{"formula": "tetragonal zinc orthotitanate", "experiment": "Zn2TiO4 (alloy, Fd-3m): highest zone-centre phonon = 721 cm⁻¹ (295 K, polarized Raman)", "xc": "DFT (r2SCAN)", "remark": "without LO-TO splitting", "highest Γ-point phonon frequency [cm^-1]": 711}
{"formula": "Ag1 Al2 Zn1", "sg": "R3m", "xc": "DFT (r2SCAN)", "CIELAB lightness": 92, "a* value": 0.00, "b* value": 0.00, "CIELAB chroma": 1}
{"formula": "LiTl2Pu3O12", "sg": "R-3m", "xc": "DFT (r2SCAN)", "E_hull [meV per atom]": 111, "cohesive energy per atom [eV per atom]": 4.85, "ρ [g cm⁻³]": 7.47, "spin-orbit-corrected formation energy per atom [eV per atom]": -2.166}
{"formula": "Ta8Co2SiGe", "sg": "P422", "xc": "DFT (PBEsol)", "density of states N(E) averaged over approximately E_F ± 0.4 eV [states/eV per atom]": 0.830, "VRH shear modulus G [GPa]": 104.1, "E_VRH [GPa]": 271.5, "highest zone-center phonon frequency of the computed cell [cm^-1]": 435.7, "mixing energy relative to Ta4CoSi and Ta4CoGe in the I422 structure [meV per atom]": -2.379, "Poisson's ratio (Hill)": 0.304}
{"formula": "Al11 La1 O19 Zn1", "sg": "P63mc", "case": "at 600 K", "xc": "DFT (r2SCAN)", "lattice contribution to the thermal conductivity along a within one grain of size 100 nm [W/m-K]": 4.0, "b-axis lattice thermal conductivity of a single 100 nm grain [W/m-K]": 4.0, "intragranular κ_lat along the c axis (grain size 100 nm) [W/m-K]": 2.7}
{"formula": "La1 P2 Pd1 Rh1", "sg": "P4/nmm", "xc": "DFT (r2SCAN)", "reflectance at a wavelength of 450 nm [%]": 38, "reflectance at a wavelength of 550 nm [%]": 37, "reflectance at a wavelength of 633 nm [%]": 46, "reflectance at a wavelength of 650 nm [%]": 48}
{"formula": "Al1 Co2 Si1", "sg": "Fm-3m", "xc": "r2SCAN+SOC", "density of states N(E) averaged over approximately E_F ± 0.2 eV [states/eV per atom]": 0.252, "largest local magnetic moment (spin contribution) [μ_B]": 0.720, "highest atom-resolved orbital moment m_L in absolute value [μ_B]": 0.015}
{"formula": "Hf2 Zn1", "sg": "I4/mmm", "xc": "DFT (r2SCAN)", "reflectance at a wavelength of 450 nm [%]": 56, "reflectance at a wavelength of 550 nm [%]": 53, "reflectance at a wavelength of 633 nm [%]": 50, "reflectance at a wavelength of 650 nm [%]": 50}
{"formula": "Fe1 K2 P2 S6", "sg": "P21/c", "xc": "DFT (r2SCAN)", "centroid of the occupied S 3p PDOS (E_VBM = 0) [eV]": -3.00}
{"formula": "In3GaN3Sb", "sg": "R3m", "xc": "hybrid DFT (HSE06)", "formation energy per atom [eV per atom]": 0.16}
{"formula": "YPt2Zn3", "sg": "P6/mmm", "xc": "DFT (r2SCAN)", "reflectance at a wavelength of 450 nm [%]": 45, "reflectance at a wavelength of 550 nm [%]": 55, "reflectance at a wavelength of 633 nm [%]": 69, "reflectance at a wavelength of 650 nm [%]": 71}
{"formula": "Cu8 Fe1 O22 Sr6 Y3", "sg": "P2/m", "xc": "r2SCAN+U", "rigidity modulus [GPa]": 65, "tensile modulus [GPa]": 169}
{"formula": "Sc4PtNi2Al", "sg": "R-3m", "case": "-0.5% biaxial strain in the (0001) plane", "xc": "PBEsol+DMFT", "largest long-lived d-shell local moment in the paramagnetic state [μ_B]": 0.103, "largest instantaneous d-electron local moment [μ_B]": 1.020, "quasiparticle mass enhancement factor m*/m_b": 1.146}
{"formula": "Cr5 Ta4 Ti1", "sg": "P4/mmm", "xc": "DFT (r2SCAN)", "volume [Å3/atom]": 14.5}
{"formula": "L12 Mn3Sb", "sg": "Pm-3m", "case": "(111) face, 8.7 Å film", "xc": "DFT (LDA)", "density of states N(E) averaged over approximately E_F ± 0.2 eV [states/eV per atom]": 1.427, "spin polarization around the Fermi energy [%]": -29.68, "largest local magnetic moment (spin contribution) [μ_B]": 3.143}
{"formula": "Ce1 S6 Y3", "sg": "P21/m", "xc": "DFT (r2SCAN)", "Ce 5d PDOS per atom integrated over occupied states": 1.7, "Ce 4f PDOS per atom integrated over occupied states": 1.2, "centroid of the occupied Ce 4f PDOS (E_VBM = 0) [eV]": -0.23, "Y 4d PDOS per atom integrated over occupied states": 1.7, "S 3p PDOS per atom integrated over occupied states": 4.7, "centroid of the occupied S 3p PDOS (E_VBM = 0) [eV]": -2.97}
{"formula": "Hf1 N1 P1 Zn1", "sg": "R-3m", "xc": "r2SCAN+SOC", "remark": "The undoped crystal's own electrons and holes change the coefficient by 10 μV/K or more up to 10¹⁹ per cm³ at 600 K and up to 10²⁰ at 900 K, and the second set's often at heavier doping and lower temperature too. Those values hang on the gap, and on giving electrons and holes the same relaxation time. r2SCAN usually makes a gap too narrow. HSE06 gives these bands a gap of 0.78 eV", "n_i at 300 K [cm^-3]": 2.8e+16, "n_i at 600 K [cm^-3]": 2.7e+18, "n_i at 900 K [cm^-3]": 1.6e+19}
{"formula": "Sc3P2", "sg": "Pnma", "xc": "DFT (r2SCAN)", "rigidity modulus [GPa]": 63.9, "tensile modulus [GPa]": 158, "Poisson's ratio": 0.24, "ρ [g cm⁻³]": 3.46, "bulk modulus (K) [GPa]": 99.4, "universal anisotropy index A^U": 0.18}
{"formula": "Al5 La1 Pd3", "sg": "Cmcm", "xc": "DFT (r2SCAN)", "shortest Pd–Al bond length [Å]": 2.45, "shortest La–Pd bond length [Å]": 3.40}
{"formula": "Ga1 Hf1 Pd6", "sg": "P4/mmm", "xc": "DFT (r2SCAN)", "bulk modulus B [GPa]": 183}
{"formula": "Ba1 Mg2 O8 P2", "sg": "R-3", "xc": "DFT (PBEsol)", "remark": "without LO-TO splitting", "highest Γ-point phonon frequency [cm^-1]": 1146}
{"formula": "C1 Cr1 Ga1 Sc2", "sg": "P4/mmm", "xc": "DFT (r2SCAN)", "reflectance at a wavelength of 450 nm [%]": 49, "reflectance at a wavelength of 550 nm [%]": 46, "reflectance at a wavelength of 633 nm [%]": 44, "reflectance at a wavelength of 650 nm [%]": 43}
{"formula": "SrIr3B2", "sg": "P6/mmm", "xc": "DFT (r2SCAN)", "plasma frequency ω_p [eV]": 4.00, "r.m.s. Fermi speed [×10⁵ m/s]": 7.10, "λ × ρ_0 [×10⁻¹⁶ Ω m²]": 22.8, "ω_p,min [eV]": 3.86, "largest intraband plasma frequency [eV]": 4.08, "ρλ product along the best axis [×10⁻¹⁶ Ω m²]": 22.3}
{"formula": "La1 N4 Sr2 Ta1", "sg": "Pmn21", "xc": "DFT (r2SCAN)", "average on-site harmonic force constant for strontium [N/m]": 128, "average on-site harmonic force constant for lanthanum [N/m]": 174, "average on-site harmonic force constant for tantalum [N/m]": 583, "average on-site harmonic force constant for nitrogen [N/m]": 194}